Simulation summary

Co3LaO6 in Cmcm, No. 63 by r²SCAN => volume 12 Å³ per atom
AgO8ScTe2 in Cmmm, No. 65, at 600 K by r²SCAN => frequency below which heat is carried (50%) 73 cm-1, frequency below which heat is carried (90%) 248 cm-1
BiITe on PtSSe by HSE06 with r2SCAN's spin-orbit shift => calculated lower sheet's gap 2.11 eV, calculated upper sheet's gap 1.17 eV
HfTiO4 in P1 by r²SCAN => strongest Raman line 416 cm-1, strongest Raman line percent of area 8, strongest Raman line efficiency 170 ×10⁻⁹ per cm per sr, total Raman efficiency 2200 ×10⁻⁹ per cm per sr, mean electronic permittivity 5.36
Nb2O6Sn in C2/c, No. 15 by HSE => calculated least direct gap 2.66 eV, calculated band gap with spin-orbit coupling 2.52 eV; vs experimental value: band gap = 2.4 eV
LiMoN2 in R3m, No. 160 by r²SCAN => volume 10 Å³ per atom
cubic KMgF3(100)/cubic ZrOS(100) junction, lattice match 2 by r2SCAN+rVV10 with HSE06 band edges => valence offset (film less substrate) -4.93 eV, conduction offset (film less substrate) 1.39 eV
Cs2PbO2 in P-1 by HSE => calculated band gap 2.7 eV